DFT results

ZGP [C222, orthorhombic] by HSE => calculated band gap E$_{g}$ 0.92 eV; vs lab value: ZnGeP2 (I-42d): band gap = 2.2 eV
Ag2CdO4 [I41/a] by r²SCAN => specific isochoric heat capacity c$_{v}$ at T = 298 K 0.355 J g⁻¹ K⁻¹
zirconium silicon telluride [P4/nmm, tetragonal] by r2SCAN+rVV10 => volume 22.3 Å^3/atom; vs lab value: volume = 21.66 Å³/atom (295 K, diffraction)
Rb$_{3}$KNp$_{2}$Te$_{6}$ [C2/m, monoclinic], neptunium-237 Mössbauer spectra by r2SCAN+rVV10 => chemical isomer shift of neptunium with respect to NpAl$_{2}$ 5 mm/s
NaTl$_{2}$ScF$_{6}$ [Fm-3m, cubic] by HSE => calculated band gap E$_{g}$ 5.72 eV
LaYPdGa [Amm2] by r²SCAN => small-sphere absorption in water over the 400–700 nm range 22 μm²/μm³, small-sphere absorption in water over the 700–1350 nm range 6.5 μm²/μm³
MgIn7La4Pt2Li2 [P1] by GGA-PBEsol (remark: doubtful: the cell and its end members may not have kept one structure) => ΔH$_{mix}$ relative to Mg$_{4}$La$_{2}$PtLi (Amm2) and In$_{4}$La$_{2}$PtLi (Amm2) -11.01 meV atom⁻¹
La$_{2}$InGa$_{4}$Al$_{3}$ [P-4m2, tetragonal] by r²SCAN => lanthanum electric field gradient (V$_{zz}$) 2.60 ×10²¹ V/m², η$_{Q}$(La) 0.22, magnitude of C$_{Q}$(La) 12.9 MHz, highest-frequency La NQR line 2.76 MHz, indium electric field gradient (V$_{zz}$) -7.34 ×10²¹ V/m², η$_{Q}$(In) 0.00
PtCuZn$_{2}$ [P4/mmm, tetragonal] by r²SCAN => product of resistivity and electron mean free path along the least favourable axis 8.76 ×10⁻¹⁶ Ω m²
BaAuGa [P2$_{1}$3, cubic] by GGA-PBEsol => density of states within about 0.4 eV of the Fermi energy 0.408 states/eV per atom, VRH shear modulus G 15.97 GPa, VRH-averaged elastic modulus E 43.50 GPa, elastic stiffness c11 67.77 GPa, elastic stiffness c12 44.73 GPa, elastic stiffness c44 19.88 GPa
TaSiC2 [P-4m2], on the lattice of TiSiC2 by LDA => density of states within about 0.2 eV of the Fermi energy 0.523 states/eV per atom, average Fermi velocity 4.126 10⁵ m/s
Ba$_{2}$PdZn$_{2}$ [C2/m, monoclinic] by r²SCAN => average Bader volume per Ba atom 31.2 Å³, average Bader volume per Pd atom 30.2 Å³, average Bader volume per Zn atom 29.3 Å³
SiSe$_{2}$O$_{6}$ [P2$_{1}$/c, monoclinic] by r²SCAN => static dielectric constant 7.1
SnTaV$_{3}$O$_{12}$ [R3c, rhombohedral] by r²SCAN => n(V 3d) per atom summed over filled states 2.9, mean energy of the filled vanadium 3d states measured from the valence band edge -3.16 eV, n(O 2p) per atom summed over filled states 4.8, mean energy of the filled oxygen 2p states measured from the valence band edge -2.14 eV
Sn3SiS8 [P-4] by GGA-PBEsol => CBM effective mass 0.35 m₀
cubic pyrochlore Cd$_{2}$Re$_{2}$O$_{7}$ by B3LYP => calculated band gap E$_{g}$ 0.97 eV; vs lab value: band gap = 0 eV (pyrochlore, a metal, no gap)